compound	space group	case	functional	largest spin moment on one atom [μB]	measured
orthorhombic ordered Hf₀.₅Ti₀.₅WO₄	Imm2	on the lattice of HfZr2TiO8	HSE06	1.306	-
triclinic NbGa₁₁Se₁₈	P1	-	r2SCAN	1.221	-
rhombohedral VTi₃Te₈	R-3m	-	HSE06	1.855	-
cubic NbCoSi	F-43m	on the lattice of VCoSi	PBEsol	0.000	-
tetragonal RbMnSb	P4/nmm	-	LMBJ	3.859	ordered moment = 4.22 μB (for Mn, at 9.9 K, by neutron diffraction)
GdGa3O6	R3	+2.4% uniaxial strain along [0001], other dimensions held	MGGAC	6.794	-